{"formula": "AgPd3Hf2", "sg": "P4mm", "xc": "HSE06 hybrid DFT", "remark": "without LO-TO splitting", "highest optical phonon frequency at Γ [cm⁻¹]": 187}
{"formula": "Al4CuRh3", "sg": "P4/mmm", "xc": "HSE06 hybrid DFT", "remark": "without LO-TO splitting", "highest optical phonon frequency at Γ [cm⁻¹]": 410}
{"formula": "Al2CuIr", "sg": "P-6m2", "case": "lattice parameters set to NiCuAl2 values", "xc": "MACE-MPA-0 (machine-learned potential)", "remark": "without LO-TO splitting", "highest optical phonon frequency at Γ [cm⁻¹]": 372}
{"formula": "Ba4SeS2Te", "sg": "Pmmm", "case": "+0.5% axial strain in the [001] direction", "xc": "DFT (PBEsol)", "remark": "without LO-TO splitting", "highest optical phonon frequency at Γ [cm⁻¹]": 192}
{"formula": "CO2", "sg": "P42/mnm", "case": "external pressure of 2 GPa", "xc": "r2SCAN+D3(BJ)", "remark": "without LO-TO splitting", "highest optical phonon frequency at Γ [cm⁻¹]": 2375, "lab value": "CO2 (alpha-CO2 (cubic), Pa-3): highest zone-centre phonon = 2344 cm⁻¹ (film, 65 K, infrared transmission spectroscopy)"}
{"formula": "vacancy-ordered double perovskite SnRb2Cl6", "xc": "DFT (PBEsol)", "remark": "without LO-TO splitting", "highest optical phonon frequency at Γ [cm⁻¹]": 299, "lab value": "highest zone-centre phonon = 318 cm⁻¹ (at room temperature, by Raman spectroscopy, on small crystals)"}
{"formula": "H3BOF4", "sg": "P-1", "case": "external pressure of 1.5 GPa", "xc": "PET-OMAD-S+D3(BJ) (machine-learned potential)", "remark": "without LO-TO splitting", "highest optical phonon frequency at Γ [cm⁻¹]": 3103}
{"formula": "AgSr2", "sg": "Pnnm", "case": "external pressure of 4 GPa", "xc": "DFT (PBEsol)", "remark": "without LO-TO splitting", "highest optical phonon frequency at Γ [cm⁻¹]": 161}
{"formula": "Bi2CaS4", "sg": "I422", "xc": "MACE-MPA-0 (machine-learned potential)", "remark": "without LO-TO splitting", "highest optical phonon frequency at Γ [cm⁻¹]": 236}
{"formula": "PbTiBa2O6", "sg": "P4/mmm", "xc": "DFT (PBEsol)", "remark": "without LO-TO splitting", "highest optical phonon frequency at Γ [cm⁻¹]": 696}
{"formula": "AlInNi2Pt2Ti2", "sg": "P-4m2", "case": "external pressure of 3 GPa", "xc": "MACE-MPA-0 (machine-learned potential)", "remark": "without LO-TO splitting", "highest optical phonon frequency at Γ [cm⁻¹]": 328}
{"formula": "Cu4La4O4SeS3", "sg": "P4mm", "xc": "r2SCAN meta-GGA", "remark": "without LO-TO splitting", "highest optical phonon frequency at Γ [cm⁻¹]": 542}
{"formula": "chalcopyrite-type ZnGeP2", "xc": "r2SCAN meta-GGA", "remark": "without LO-TO splitting", "highest optical phonon frequency at Γ [cm⁻¹]": 393, "lab value": "highest zone-centre phonon = 399 cm⁻¹ (optical phonon spectroscopy)"}
{"formula": "Tl4H3F", "sg": "I4/mmm", "case": "lattice parameters set to K4H3F values", "xc": "r2SCAN meta-GGA", "remark": "without LO-TO splitting", "highest optical phonon frequency at Γ [cm⁻¹]": 424}
{"formula": "GaCd2CuSe4", "sg": "I-4", "case": "biaxial ε_∥ = -2.4%, (110) plane", "xc": "DFT (PBEsol)", "remark": "without LO-TO splitting", "highest optical phonon frequency at Γ [cm⁻¹]": 250}
{"formula": "cubic perovskite SrCsF3", "xc": "r2SCAN meta-GGA", "remark": "without LO-TO splitting", "highest optical phonon frequency at Γ [cm⁻¹]": 355}
{"formula": "ordered GeS0.5Se1.5", "sg": "Cm", "case": "-3.6% (001) biaxial strain, out-of-plane dimension fixed", "xc": "rVV10", "remark": "without LO-TO splitting", "highest optical phonon frequency at Γ [cm⁻¹]": 385}
{"formula": "In2Ca2S5", "sg": "P-3m1", "case": "biaxial ε_∥ = -0.8%, (0001) plane", "xc": "rVV10", "remark": "without LO-TO splitting", "highest optical phonon frequency at Γ [cm⁻¹]": 395}
{"formula": "UAsTe", "sg": "P4/nmm", "case": "biaxial ε_∥ = +3%, (001) plane", "xc": "DFT (PBEsol)", "remark": "without LO-TO splitting", "highest optical phonon frequency at Γ [cm⁻¹]": 186}
{"formula": "Hg6S3Se2Te", "sg": "P-4m2", "xc": "PET-OMat-S (machine-learned potential)", "remark": "without LO-TO splitting", "highest optical phonon frequency at Γ [cm⁻¹]": 219}
{"formula": "holmium aluminum garnet (Al5Ho3O12)", "xc": "r2SCAN meta-GGA", "remark": "without LO-TO splitting", "highest optical phonon frequency at Γ [cm⁻¹]": 875}
{"formula": "Zn2AlNO2", "sg": "Cmc21", "xc": "r2SCAN meta-GGA", "remark": "without LO-TO splitting", "highest optical phonon frequency at Γ [cm⁻¹]": 782}
{"formula": "Be3Hg3Se4Te2", "sg": "P3m1", "xc": "PET-MAD-S 1.6 (machine-learned potential)", "remark": "without LO-TO splitting", "highest optical phonon frequency at Γ [cm⁻¹]": 548}
{"formula": "BiSbO3", "sg": "Pna21", "case": "-1.5% axial strain in the [100] direction", "xc": "r2SCAN meta-GGA", "remark": "without LO-TO splitting", "highest optical phonon frequency at Γ [cm⁻¹]": 669}